compound	symmetry	system	experimental value	functional	remark	result
O₂Si	No. 141	neutral vacant O site, 30-atom supercell, Si-rich conditions	-	MACE-MPA-0+D3(BJ) (machine-learned potential)	-	formation energy E_f 3.72 eV
K3Bi2(PO4)3	C2/c	-	-	r²SCAN	-	net magnetic moment μ 0.00 μB/atom
Th3NiRh2	Cmcm	-	-	r²SCAN	-	average volume per atom 22.8 Å³/atom
Cs₂N₂SZn₃	No. 11	-	-	r²SCAN	-	net magnetic moment μ 0.00 μB/atom
N₂Se₃Tb₄	No. 12	-	-	GGA-PBE	4f levels left out	calculated direct gap E_g^dir 1.44 eV
layered LiNbO₂	-	-	-	GGA-PBEsol	-	elastic tensor component C33 256.3 GPa; elastic tensor component C44 64.82 GPa; Poisson's ratio from the Hill-averaged bulk and shear moduli 0.228; longitudinal sound velocity v_l (polycrystalline) 7.325 km s⁻¹; transverse sound velocity v_t of the polycrystalline aggregate 4.348 km s⁻¹; Debye characteristic temperature from elastic data 679.1 K
AgNO₂	No. 44	-	-	rVV10	-	lowest optical phonon frequency at Γ (imaginary shown as negative) 48.76 1/cm
cubic Laves phase HfW₂	-	-	-	PW91	-	formation enthalpy -0.18 eV atom⁻¹
AlH₃	No. 167	(101̄0) in-plane biaxial strain of +2%, no out-of-plane cell relaxation	-	MACE-MPA-0 (machine-learned potential)	-	strain energy 2.653 meV atom⁻¹; mean in-plane normal stress in the tension-positive convention 2.260 GPa
AlSe₂Tl	No. 140	-	-	r2SCAN+rVV10	-	maximum eigenvalue of the hole effective-mass tensor 3.76 m_e; energy separation to the next band at the valence band maximum 0.68 eV; minimum energy separation to the next conduction band for states near the CBM 2.80 eV; minimum splitting between the top two valence bands near the VBM 0.45 eV; absolute CBM offset between spin channels 0.00 eV; absolute VBM offset between spin channels 0.00 eV
zinc-blende InP	-	-	volume 25.27 Å³/atom (diffraction)	GGA-PBEsol	-	average volume per atom 25.4 Å³/atom
Ba3Ir4Sn4	I-43m	-	-	r²SCAN	-	crystal density 9.80 g/cm^3; signed distance to the hull of all other phases (positive above) -20 meV atom⁻¹; energy of cohesion 4.88 eV atom⁻¹; N(E_F) 0.64 per eV per atom
CaFe₂O₅	No. 59	-	-	r²SCAN	-	highest magnetic moment on any atom 2.76 μ_B; magnetisation μ_0M 0.00 T; energy of the lowest non-ferromagnetic order relative to the ferromagnetic state -71 meV per magnetic atom
Mo₂NbNi₁₂Ta	No. 25	-1.5% biaxial strain parallel to (001)	-	DFT-LDA	-	average DOS within approximately ±0.4 eV of the Fermi level 0.657 states/eV per atom; strain energy 7.550 meV atom⁻¹; mean in-plane normal stress in the tension-positive convention -7.049 GPa
K2Ni3Te4	R-3m	-	-	GGA-PBE	-	net magnetic moment μ 0.00 μB/atom
Cs2PtAuO6	Fm-3m	-	-	revPBE	doubtful: it includes the strain energy of another functional's geometry	formation enthalpy -0.10 eV atom⁻¹
B₂Co₂La	No. 139	uniaxially strained by +3% along [001], zero transverse strain	-	GGA-PBEsol	-	out-of-plane (c-axis) ρλ product 11.51 10⁻¹⁶ Ω m²; strain energy 6.794 meV atom⁻¹; uniaxial stress (tension positive) 5.545 GPa
CsCu₂GaSe₃	No. 40	-	-	r2SCAN+rVV10	-	crystal density 5.65 g/cm^3; signed distance to the hull of all other phases (positive above) 80 meV atom⁻¹; energy of cohesion 3.55 eV atom⁻¹
BCa₃N₃	No. 123	-2.4% biaxial strain parallel to (001)	-	GGA-PBEsol	-	lowest optical phonon frequency at Γ (imaginary shown as negative) 104.8 1/cm
AsCuYb	No. 194	-	-	PET-OMat, quasi-harmonic to first order (on a structure that the potential relaxed and DFT didn't)	-	MLIP-predicted CLTE at room temperature, averaged over the three axes 3.7 10⁻⁶/K; mean linear thermal expansion coefficient from 300 to 1000 K predicted by a machine-learning potential 4.0 10⁻⁶/K; average Grüneisen parameter at room temperature from a machine-learning potential 0.46; linear thermal expansion coefficient along the a axis at room temperature from a machine-learning potential 1.1 10⁻⁶/K; linear thermal expansion coefficient along the b axis at room temperature from a machine-learned potential 1.1 10⁻⁶/K; α_c (300 K, MLIP) 9.0 10⁻⁶/K
CuZn	No. 51	-	-	DFT-LDA	-	average DOS within approximately ±0.2 eV of the Fermi level 0.246 states/eV per atom; average v_F 11.77 10⁵ m/s
AgBO2	I-42d	-	-	r2SCAN+rVV10	-	net magnetic moment μ 0.00 μB/atom
B2NP	Cm	-0.75% uniaxial strain along [010]	-	r2SCAN+D3(BJ)	-	strain energy 0.898 meV atom⁻¹; uniaxial stress (tension positive) -4.162 GPa
ordered AgBr₀.₇₅Cl₀.₂₅	No. 221	-	-	GGA-PBEsol	-	average volume per atom 22.2 Å³/atom
GeRb₃S₃	No. 12	start: r²SCAN	-	G₀W₀@r2SCAN	-	minimum direct G0W0 band gap (r2SCAN starting point) 4.35 eV; lowest direct bandgap relative to the fundamental bandgap (one-shot GW from r2SCAN) 0.07 eV
PdPtSe₂	No. 84	-	-	r²SCAN	-	shear modulus of elasticity 32 GPa; E 88 GPa
CeMn₂Si₂	No. 139	-	-	r²SCAN	the magnetic order is undecided	net magnetic moment μ 0.21 μB/atom
Al	Fm-3m	-	resistivity 2.7 μΩ cm (fcc, 298 K)	GGA-PBEsol	-	ρ(300 K) 2.3 micro-ohm cm
H₂RbS₂Tl	No. 87	-	-	r²SCAN	-	average electron effective mass 0.39 m_e
tetragonal AuCsI₃ perovskite	No. 139	-	-	GGA-PBEsol	-	lowest optical phonon frequency at Γ (imaginary shown as negative) 25.52 1/cm
cubic BaO₃Zr	No. 221	-	-	a fit to the RPA's screening (on r2SCAN's bands)	-	inverse screening length 1.43 Å⁻¹
La6Lu3Ir	P63/mmc	-	-	r²SCAN	-	net magnetic moment μ 0.00 μB/atom